DFT results

- C₁₃H₈BrClFNO in P1̄: HSE06 calculated band gap 2.99 eV
- LaNi₁₂ in I4/mmm: r2SCAN states at the Fermi level 1.13 per eV per atom
- B₄CO₄ in I4̄: r2SCAN electronic permittivity 3.63, ionic permittivity 3.89, refractive index 1.91, birefringence 0.011, reflectance below the gap 0.097, electronic polarisability 6.69 Å³ per formula unit
- Ti₄Zn₂CN in P3̄m1: r2SCAN unscreened plasma energy of free electrons 3.82 eV, least unscreened plasma energy over polarisations 1.99 eV, lowest plasmon 14.66 eV, sunlight absorbed by an opaque piece 46 %, daylight through a 10 nm film 30 %, width of hyperbolic range 0.00 eV
- Na₂Pt₃O₈ in C2/m: r2SCAN mean Bader basin volume (Na) 8.9 Å³, mean Bader basin volume (Pt) 12.7 Å³, mean Bader basin volume (O) 14.2 Å³
- half-Heusler ThPtSn: r2SCAN highest polar longitudinal frequency 143 cm-1
- Ir3Si in I4/mcm, dilute Co solute: r2SCAN (remark: it replaces Ir; with a chemical potential of 0.0 eV for the replaced atom) heat of solution from its element 0.26 eV
- Sr2TiPt4Ge3 in P-4m2: r2SCAN nearest neighbours (Pt–Ge) 2.49 Å, nearest neighbours (Ti–Pt) 2.58 Å, nearest neighbours (Sr–Ge) 3.31 Å
- ThNi₂H₆ in P6/mmm: r2SCAN bulk modulus 129 GPa
- Nd2Tc2O7 in Fd-3m: r2SCAN bulk modulus 197 GPa
- BaNb₂O₆(001)/NdOBr(001): r2SCAN+rVV10 work of separation 0.34 J/m², shortest distance across 2.90 Å, interface dipole 0.77 eV
- Au₅Zn in P4/mmm: r2SCAN reflectance (450 nm) 49 %, reflectance (550 nm) 74 %, reflectance (633 nm) 91 %, reflectance (650 nm) 92 %
- vertical MoTeS/MoSSe heterostructure of monolayers: r2SCAN+rVV10 with HSE06 band edges electron barrier from the lower sheet into the upper -1.04 eV
- thortveitite-type lutetium pyrosilicate, Lu-site Sn (Sn_Lu), 1 in every 6 substituted: r2SCAN calculated widest gap near the Fermi level 2.425 eV, calculated gap between filled and empty levels 0.608 eV; vs experiment: undoped Lu2Si2O7 (C2/m): optical gap 7.15 eV (10 K, exciton peak in synchrotron VUV luminescence excitation)
- K₂LiCu₂Cl₆ in C2/m: r2SCAN+rVV10 site moments (Cu) 0.33 μB
- chalcopyrite zinc tin arsenide, (110)-oriented surface, As-terminated, with ZnSn beneath: r2SCAN+rVV10 tensile surface stress averaged over directions 0.6 N/m